Simulation summary

Formula, Space group, System, Functional, Remark, Result, experimental value
NbCr4Al, F-43m, -, r²SCAN, -, ⟨V_Bader⟩(Nb) 15.1 Å3; ⟨V_Bader⟩(Cr) 13.4 Å3; ⟨V_Bader⟩(Al) 10.1 Å3, -
Ag2PtIn, P4/mmm, -, r²SCAN, -, imaginary part of the interband dielectric function at 3 eV 9.4; imaginary part of the interband dielectric function at 5 eV 5.0, -
FrBaTaS4, P21/m, -, r²SCAN+rVV10, -, me*[010] 2.5 mₑ; electron mass 21° off the a-axis 2.6 mₑ; electron effective mass at 2° from [101] 4.6 mₑ, -
CsHgCo2Br8, R-3, -, r²SCAN+U+rVV10, -, EFG Vzz (Cs) 0.96 ×10²¹ V/m²; ηQ(Cs) 0.12; Cs quadrupolar coupling magnitude 0.080 MHz; highest NQR transition frequency for Cs 0.017 MHz; EFG Vzz (Co) 0.86 ×10²¹ V/m², -
FeBr2, Pnnm, -, r²SCAN+U+rVV10, -, largest atomic magnetic moment 3.62 μB; saturation magnetic polarisation Js 0.00 T; energy gain of the FM state over the most stable alternative spin configuration -35.5 meV per magnetic atom, "FeBr2 (P-3m1): saturation moment per atom 1.416 μB (in a saturating field, 4.2 K, magnetization above the metamagnetic transition at 3.15 T); FeBr2 (hexagonal, P-3m1): ordered moment 4.4 μB (for Fe, neutron diffraction)"
La3AuGeS7, P63, -, r²SCAN, signs depend on the cell's orientation, second-order non-linear optical coefficient d31 6.88 pm/V; second-order non-linear optical coefficient d33 -0.20 pm/V, -
double perovskite La2MnCrO6, -, -, r²SCAN+U, elastically unstable, elastic tensor component C46 -20.3 GPa, -
TaB2 (0001)/orthorhombic BiVO4 (010) interface, -, -, r²SCAN+rVV10, -, shortest interatomic distance across the interface 2.00 Å; interface dipole (ID) 0.01 eV, -
K2Cd2OSe2, C2/m, under biaxial strain of -3% in the (010) plane, PBEsol, -, lowest zone-center optical phonon frequency (negative if imaginary) 64.38 1/cm, -
Ca2Sn5Te8, P4/mmm, -, r²SCAN, -, shear modulus μ 15 GPa; modulus of elasticity in tension 39 GPa, -
Fe5Co2Ni, R3m, under biaxial strain of +3.6% in the (0001) plane, r²SCAN, -, (0001) out-of-plane strain -1.630 %, -
LiCuAl2Te4, I-4, -, HSE06, -, calculated band gap Eg 2.62 eV, -